crystal  space group  method  remark  result  observed
magnesium gallium selenide  P$\bar{4}$2m  PET-OMAD-S (machine-learned potential)  -  C$_{44}$ 22.12 GPa; ν (Hill average) 0.289; longitudinal acoustic velocity (polycrystalline average) 3.797 km/s; transverse sound velocity v$_{t}$ of the polycrystalline aggregate 2.070 km/s; θ$_{D}$^el 235.6 K  -
Mg$_{2}$ZnBN$_{3}$  P6$_{3}$/mmc  PET-OMat-S (machine-learned potential)  -  C$_{44}$ 26.45 GPa; ν (Hill average) 0.329; longitudinal acoustic velocity (polycrystalline average) 7.202 km/s; transverse sound velocity v$_{t}$ of the polycrystalline aggregate 3.638 km/s; θ$_{D}$^el 524.6 K  -
B$_{3}$AlP$_{2}$Sb$_{2}$  P3m1  MACE-MPA-0 (machine-learned potential)  -  C$_{44}$ 34.51 GPa; ν (Hill average) 0.316; Vickers hardness (empirical model) 6.059 GPa; longitudinal acoustic velocity (polycrystalline average) 5.893 km/s; transverse sound velocity v$_{t}$ of the polycrystalline aggregate 3.056 km/s; θ$_{D}$^el 391.3 K  -
Hf$_{2}$Nb$_{2}$Ti$_{3}$C$_{7}$  R$\bar{3}$m  SevenNet-0 (machine-learned potential)  -  C$_{44}$ 179.6 GPa; ν (Hill average) 0.272  -
Ti2CrIr2NiIn2  P-4m2  GGA-PBEsol  -  C$_{44}$ 95.33 GPa; ν (Hill average) 0.359; longitudinal acoustic velocity (polycrystalline average) 4.855 km/s; transverse sound velocity v$_{t}$ of the polycrystalline aggregate 2.276 km/s; θ$_{D}$^el 309.7 K  -
AgCuCo2O4  P-6m2  PET-OMat-S (machine-learned potential)  -  C$_{44}$ 21.23 GPa; ν (Hill average) 0.344; longitudinal acoustic velocity (polycrystalline average) 5.785 km/s; transverse sound velocity v$_{t}$ of the polycrystalline aggregate 2.824 km/s; θ$_{D}$^el 430.1 K  -
BaPtGa  P-6m2  PET-MAD-S 1.6 (machine-learned potential)  -  C$_{44}$ 18.25 GPa; ν (Hill average) 0.345; longitudinal acoustic velocity (polycrystalline average) 3.277 km/s; transverse sound velocity v$_{t}$ of the polycrystalline aggregate 1.594 km/s; θ$_{D}$^el 178.5 K  -
Cr$_{2}$FeNi$_{3}$  P4/mmm  GGA-PBEsol  -  C$_{44}$ 166.4 GPa; ν (Hill average) 0.293; longitudinal acoustic velocity (polycrystalline average) 6.773 km/s; transverse sound velocity v$_{t}$ of the polycrystalline aggregate 3.664 km/s; θ$_{D}$^el 553.1 K  -
PbZnSeTe  P3m1  rVV10  -  C$_{44}$ 5.49 GPa; ν (Hill average) 0.324  -
BaIrSbO$_{6}$  P312  GGA-PBEsol  -  C$_{44}$ 33.31 GPa; highest spin moment of any atom 0.912 μ_B; ν (Hill average) 0.328; longitudinal acoustic velocity (polycrystalline average) 4.681 km/s; transverse sound velocity v$_{t}$ of the polycrystalline aggregate 2.370 km/s; θ$_{D}$^el 317.6 K  -
WMo$_{5}$C$_{6}$  P$\bar{6}$m2  SevenNet-l3i5 (machine-learned potential)  -  C$_{44}$ 149.0 GPa; ν (Hill average) 0.314; longitudinal acoustic velocity (polycrystalline average) 7.813 km/s; transverse sound velocity v$_{t}$ of the polycrystalline aggregate 4.071 km/s; θ$_{D}$^el 619.1 K  -
Y$_{6}$PdIn$_{2}$  P$\bar{6}$2m  MACE-MPA-0 (machine-learned potential)  -  C$_{44}$ 27.02 GPa; ν (Hill average) 0.289; longitudinal acoustic velocity (polycrystalline average) 3.504 km/s; transverse sound velocity v$_{t}$ of the polycrystalline aggregate 1.908 km/s; θ$_{D}$^el 207.6 K  -
La$_{3}$In$_{2}$Ga  P$\bar{3}$m1  MACE-MPA-0 (machine-learned potential)  -  C$_{44}$ 13.66 GPa; ν (Hill average) 0.347; longitudinal acoustic velocity (polycrystalline average) 3.233 km/s; transverse sound velocity v$_{t}$ of the polycrystalline aggregate 1.566 km/s; θ$_{D}$^el 169.4 K  -
HgIrF$_{6}$  R$\bar{3}$  SevenNet-0 (machine-learned potential)  -  C$_{44}$ 12.97 GPa; ν (Hill average) 0.256; longitudinal acoustic velocity (polycrystalline average) 1.794 km/s; transverse sound velocity v$_{t}$ of the polycrystalline aggregate 1.028 km/s; θ$_{D}$^el 137.1 K  -
Ga$_{7}$P$_{2}$Bi$_{2}$Sb$_{3}$  R3m  SevenNet-l3i5 (machine-learned potential)  -  C$_{44}$ 18.98 GPa; ν (Hill average) 0.302; longitudinal acoustic velocity (polycrystalline average) 3.455 km/s; transverse sound velocity v$_{t}$ of the polycrystalline aggregate 1.839 km/s; θ$_{D}$^el 202.8 K  -
MoMn$_{2}$Si  Fm$\bar{3}$m  LDA  -  C$_{44}$ 128.2 GPa; ν (Hill average) 0.311; longitudinal acoustic velocity (polycrystalline average) 7.502 km/s; transverse sound velocity v$_{t}$ of the polycrystalline aggregate 3.927 km/s; θ$_{D}$^el 579.4 K  -
Sc$_{2}$Al$_{3}$BN$_{6}$  R3  PET-OMat-S (machine-learned potential)  -  C$_{44}$ 98.63 GPa; ν (Hill average) 0.287; longitudinal acoustic velocity (polycrystalline average) 9.361 km/s; transverse sound velocity v$_{t}$ of the polycrystalline aggregate 5.115 km/s; θ$_{D}$^el 767.3 K  -
Pd$_{3}$Pt$_{2}$Fe$_{3}$  R$\bar{3}$m  EAM (force field)  not the ground state  C$_{44}$ 39.68 GPa; ν (Hill average) 0.438; longitudinal acoustic velocity (polycrystalline average) 4.067 km/s; transverse sound velocity v$_{t}$ of the polycrystalline aggregate 1.350 km/s; θ$_{D}$^el 193.6 K  -
Ti$_{5}$MoCu$_{4}$  P4/mmm  MACE-MPA-0 (machine-learned potential)  -  C$_{44}$ 57.16 GPa; ν (Hill average) 0.349; longitudinal acoustic velocity (polycrystalline average) 5.215 km/s; transverse sound velocity v$_{t}$ of the polycrystalline aggregate 2.513 km/s; θ$_{D}$^el 342.2 K  -
Ta$_{4}$W$_{5}$  P$\bar{3}$m1  EAM (force field)  -  C$_{44}$ 101.9 GPa; ν (Hill average) 0.307; longitudinal acoustic velocity (polycrystalline average) 4.665 km/s; transverse sound velocity v$_{t}$ of the polycrystalline aggregate 2.460 km/s; θ$_{D}$^el 320.4 K  -
rock-salt ZnTe  Fm-3m  BEEF-vdW  -  C$_{44}$ 15.43 GPa; ν (Hill average) 0.331; longitudinal acoustic velocity (polycrystalline average) 3.303 km/s; transverse sound velocity v$_{t}$ of the polycrystalline aggregate 1.662 km/s; θ$_{D}$^el 190.1 K  ZnTe (F-43m): Poisson's ratio = 0.3, longitudinal speed of sound = 3.8 km/s (298 K), Debye temperature = 225.3 K (from elastic constants, ultrasonic elastic constants at low temperature)
BaCuAs  P-6m2  PET-MAD-S 1.6 (machine-learned potential)  -  C$_{44}$ 28.65 GPa; ν (Hill average) 0.241; longitudinal acoustic velocity (polycrystalline average) 4.056 km/s; transverse sound velocity v$_{t}$ of the polycrystalline aggregate 2.370 km/s; θ$_{D}$^el 267.0 K  -
Ti$_{2}$TaZrN$_{4}$  I4/mmm  MACE-MPA-0 (machine-learned potential)  -  C$_{44}$ 70.64 GPa; ν (Hill average) 0.324; longitudinal acoustic velocity (polycrystalline average) 6.987 km/s; transverse sound velocity v$_{t}$ of the polycrystalline aggregate 3.569 km/s; θ$_{D}$^el 541.1 K  -
ScInGaN$_{3}$  P3m1  PET-MAD-S 1.6 (machine-learned potential)  -  C$_{44}$ 96.32 GPa; ν (Hill average) 0.294; longitudinal acoustic velocity (polycrystalline average) 7.207 km/s; transverse sound velocity v$_{t}$ of the polycrystalline aggregate 3.890 km/s; θ$_{D}$^el 580.6 K  -